First-principles data

HSE06 + spin-orbit coupling predicts that electrons in Hg2SeS [I-42d] has a thermoelectric power at 600 K and a carrier density of 1e+18 cm⁻³ of -79 μV K⁻¹ and a thermoelectric power at 600 K and a carrier density of 1e+19 cm⁻³ of -70 μV K⁻¹. r2SCAN+D3(BJ) gives wurtzite SiC a volume per atom of 10.2 Å³ per atom. When it is measured, the volume is 10.34 Å³/atom (diffraction). r2SCAN+rVV10 gives Sc2Co12P7 [P-6] a volume per atom of 11.2 Å³ per atom. r2SCAN with hybrid band edges predicts that Sc₀.₈Ca₀.₂O₁.₄ on top of In₂AsP (remark: a learned potential made the glass; this method failed its lab check) has a conduction-band offset (Sc₀.₈Ca₀.₂O₁.₄ minus In₂AsP) of 2.957 eV and a valence-band offset (In₂AsP minus Sc₀.₈Ca₀.₂O₁.₄) of 2.17 eV. r2SCAN+rVV10 predicts that BaCu₂Te₂ [#62] (absolute temperature 300 K) has a cubic anharmonic force as a percentage of the harmonic force at classical thermal displacements of 25, a four-phonon scattering as a percentage of all scattering of heat-carrying phonons of 32 and an off-diagonal contribution to lattice thermal conductivity in percent of 39. r2SCAN shifted to the HSE06 gap predicts that Sm2TbYN4 [P2/m] has a n(0) of 3.27, an ε_inf of 10.7, a refractive index at 589 nm of 2.82, a long-wavelength refractive-index anisotropy of 0.014, a Δn(589 nm) of 0.011 and a direct absorption onset at α = 1 μm⁻¹ of 0.98 eV. r2SCAN+rVV10 predicts that Pm-3m ScAl3(111) on I4/m CsAgO(101) (remark: this method failed a lab check: work of separation) has a work of interfacial separation of 1.21 J/m^2. r2SCAN+rVV10 predicts that Rb₂CdUTe₄ [#10] has a NN Cd–Te separation of 3.02 Å, a NN U–Te separation of 3.07 Å and a NN Rb–Te separation of 3.55 Å. r2SCAN gives La₂RhAgIn [#11] a size of the In NMR quadrupolar coupling C_Q of 260 MHz and a highest nuclear quadrupole resonance frequency of indium of 43.2 MHz. r2SCAN gives Li₄PaNp₃S₈ [#166] a magnetization of 0.48 T and a spin polarisation at the Fermi level of 100 %. r2SCAN gives Ca₅CuZn₄ [#123] a formation energy per atom of -0.17 eV per atom. r2SCAN predicts that TaNbN [#8] has a shortest Ta–neighbor distance in the first coordination shell of 2.140 Å and a longest Ta–X distance (X = first-shell neighbor) of 2.160 Å. r2SCAN gives Sm3Ir3Zn [Cmcm] (remark: 4f levels left out) a computed band gap of 0.00 eV. r2SCAN predicts that Cu7Al3 [C2/m] has a shear modulus of 47.3 GPa, a modulus of elasticity of 128 GPa, a lateral contraction ratio ν of 0.36, a density ρ of 7.13 g/cc, a hydrostatic bulk modulus of 148 GPa and a universal elastic anisotropy (A_U) of 9.3. r2SCAN+U gives MnNb2O6 [Pbcn] (at 600 K) a cubic anharmonic force as a percentage of the harmonic force at classical thermal displacements of 21, a four-phonon scattering as a percentage of all scattering of heat-carrying phonons of 8 and an off-diagonal contribution to lattice thermal conductivity in percent of 29. r2SCAN+rVV10 predicts that RbIO₂Cl₂ [#63] has a principal EFG component V_zz at the O site of 15.7 ×10²¹ V/m², an EFG asymmetry parameter η at the O site of 0.09, a size of the O NMR quadrupolar coupling C_Q of 9.75 MHz and a highest nuclear quadrupole resonance frequency of oxygen of 2.92 MHz.